Reported measurements

## FeS2 (pyrite, Pa-3, Z = 4)
Measured results
unit cell volume: 159 Å³

## Ba3Cu3Sc4O12 (tetragonal, I4/mcm, 88 atoms per cell, powder X-ray diffraction)
Measured results
unit cell volume: 1189 Å³

## BiOI (tetragonal, P4/nmm, Z = 2)
Measured results
unit cell volume: 144.9 Å³

## CoH4C2O6 (C2/c, 52 atoms per cell, 298 K, diffraction)
Measured results
unit cell volume: 496.9 Å³